{"compound": "AlGaZn₄", "space_group": "Pmmm", "method": "r2SCAN meta-GGA", "heat of formation [eV atom⁻¹]": 0.05}
{"compound": "manganese disulphide", "space_group": "Pnnm", "method": "r2SCAN meta-GGA", "logarithmic volume derivative of the magnetic moment": 0.84, "inverse volume compressibility [GPa]": 75.2, "experimental value": "MnS2 (pyrite, Pa-3): bulk modulus 65.9 GPa (powder, 300 K, synchrotron XRD in diamond anvil cell)"}